DFT results

formula  space group  case  method  remark  formation energy from the elements [eV atom⁻¹]  observed
Bi1 Pb4  P3̄m1, No. 164  -  PET-OMat-S (machine-learned potential)  -  0.04  -
α-Ta5Si3  I4/mcm  -  optB86b-vdW  -  -0.60  formation enthalpy = -334.9 kJ/mol
Cr1 Mo2 N1  P6₃/mmc, No. 194  -  HSE  doubtful: it includes the strain energy of another functional's geometry  0.15  -
Mg1 Sc1 Sn2  P4/mmm, No. 123  -  DFT-LDA  -  -0.47  -
Ca1 Ir3 Rh1 Sr1  R3̄m, No. 166  R-3m order with 75% unlike pairs  mBEEF  doubtful: it includes the strain energy of another functional's geometry  -0.31  -
Ag2 Hf1 O5 Si1  P4/nmm, No. 129  -  r²SCAN  -  -2.23  -
Co4 Sc5 Si10  P4/mbm, No. 127  -  r²SCAN  -  -0.69  -
Ag1 Na1 S1  F4̄3m, No. 216  -  mBEEF  -  -0.68  -
Sc3C  R-3c  -  MS1  doubtful: it includes the strain energy of another functional's geometry  -0.29  -
CeGa2H2  P-3m1  -  r²SCAN  -  -0.54  -
Mo2 Ni11 Pd1 Zn2  I4/mmm, No. 139  -  BEEF-vdW  -  -0.10  -
osmium dioxide  P4₂/mnm, No. 136  -  vdW-DF3-opt2  -  -1.08  formation enthalpy = -294.7 kJ/mol (298 K, Kubaschewski thermochemical tables)